DFT results

In experiments on C6Cr23 (Fm-3m), the formation enthalpy is -289.9 kJ/mol, or -0.1036 eV/atom (298 K, adiabatic oxygen combustion calorimetry). PBE predicts that C6Cr23 (Fm-3m) has a formation enthalpy of -0.08 eV atom⁻¹.

r2SCAN predicts that Ba3Hf2O9Pb (P-3m1) has a formation enthalpy of -3.08 eV atom⁻¹.

HSE06 predicts that GaLa8O24Sc7 (P-1) has a formation enthalpy of -3.56 eV atom⁻¹.

r²SCAN+rVV10 predicts that Cl6Cs2KY (P21/c) has a formation enthalpy of -2.55 eV atom⁻¹.

r2SCAN gives KLiZrO3 (Cmcm) a formation enthalpy of -2.81 eV atom⁻¹.

When Al3Cr (phase not stated) is measured, the formation enthalpy is -12 kcal/mol (298 K). r2SCAN predicts that Al3Cr (I4/mmm) (spin-paired calculation) has a formation enthalpy of -0.03 eV atom⁻¹.

PBEsol predicts that CaGa2Te4 (P-42m) has a formation enthalpy of -0.52 eV atom⁻¹.

r²SCAN+rVV10 predicts that NaAuBr4 (P21/c) has a formation enthalpy of -0.74 eV atom⁻¹.

PBEsol gives BaTl2Te4 (P4/nbm) a formation enthalpy of -0.55 eV atom⁻¹.

PET-MAD-S 1.6 (machine-learned potential) predicts that Au2BaBr2S2Sr (P4mm) has a formation enthalpy of -1.37 eV atom⁻¹.

r2SCAN gives As2Li4Sr (R-3m) a formation enthalpy of -1.02 eV atom⁻¹.

r²SCAN+rVV10 predicts that Br6K2Ta (P21/c) has a formation enthalpy of -1.47 eV atom⁻¹.